1. V2Co3 (I4/mmm), at 4 GPa: PBEsol+DMFT linear specific heat coefficient γ 34.385 mJ/(mol K²)
2. Ni2Sn3, (0001) slab, approximately 12 Å thick: PBEsol+DMFT linear specific heat coefficient γ 6.060 mJ/(mol K²)
3. CoNi2, (001) film, about 10 Å thick, with Si for the outermost Ni: PBEsol+DMFT linear specific heat coefficient γ 48.93 mJ/(mol K²)
4. W5Rh (P4/mmm): PBEsol+DMFT linear specific heat coefficient γ 18.480 mJ/(mol K²)
5. CaF2-type cobalt disilicide (CoSi2): PBEsol+DMFT linear specific heat coefficient γ 2.556 mJ/(mol K²); vs measured: Sommerfeld coefficient 3.69 mJ/(mol K²) (low-temperature specific heat)
6. MoAu2 (Immm): PBEsol+DMFT linear specific heat coefficient γ 12.915 mJ/(mol K²)
7. HfNbAu (P4/nmm), (100) surface plane, 6.8 Å thin film: PBEsol+DMFT linear specific heat coefficient γ 8.025 mJ/(mol K²)
8. CoSe2 (C2/m): PBEsol+DMFT linear specific heat coefficient γ 2.898 mJ/(mol K²); vs measured: CoSe2 (Pa-3): Sommerfeld coefficient 18 mJ/(mol K²) (from the heat capacity, on a single crystal)
9. Mg3HfTi2Ag6 (Cmmm), -1% [100] uniaxial strain: PBEsol+DMFT linear specific heat coefficient γ 37.40 mJ/(mol K²)
10. FeCo9Zn2 (P4/mmm): PBEsol+DMFT linear specific heat coefficient γ 177.7 mJ/(mol K²)
11. Ta2NbCN2 (Ama2): PBEsol+DMFT linear specific heat coefficient γ 3.138 mJ/(mol K²)
12. In4Co4BiSb3 (P-43m): PBEsol+DMFT linear specific heat coefficient γ 16.97 mJ/(mol K²)
13. CoNi (R-3m), (10-11) surface, 8.5 Å film: PBEsol+DMFT linear specific heat coefficient γ 41.20 mJ/(mol K²)
14. Ni10SnGe (C2/m): PBEsol+DMFT linear specific heat coefficient γ 65.02 mJ/(mol K²)
15. LaYPd2 (P4/mmm), at the lattice parameters of LaYAg2: PBEsol+DMFT linear specific heat coefficient γ 7.420 mJ/(mol K²)
16. Ta2WTi (P4/mmm): PBEsol+DMFT linear specific heat coefficient γ 16.040 mJ/(mol K²)
17. RhSb (P213): PBEsol+DMFT linear specific heat coefficient γ 1.532 mJ/(mol K²)
18. MnFe (P-3m1): PBEsol+DMFT linear specific heat coefficient γ 8.132 mJ/(mol K²)
19. Ag2CdVTe4 (I-42m), -1% [001] uniaxial strain: PBEsol+DMFT linear specific heat coefficient γ 31.624 mJ/(mol K²)
20. Sc2CrMnCSi2 (Cm): PBEsol+DMFT linear specific heat coefficient γ 11.536 mJ/(mol K²)
21. VNiSi (Pnma): PBEsol+DMFT linear specific heat coefficient γ 7.947 mJ/(mol K²)
22. V4CN3 (Cmm2): PBEsol+DMFT linear specific heat coefficient γ 17.152 mJ/(mol K²)
23. MoFe3B4 (Pm): PBEsol+DMFT linear specific heat coefficient γ 70.832 mJ/(mol K²)
24. CoAlGe (P4/nmm): PBEsol+DMFT linear specific heat coefficient γ 5.118 mJ/(mol K²)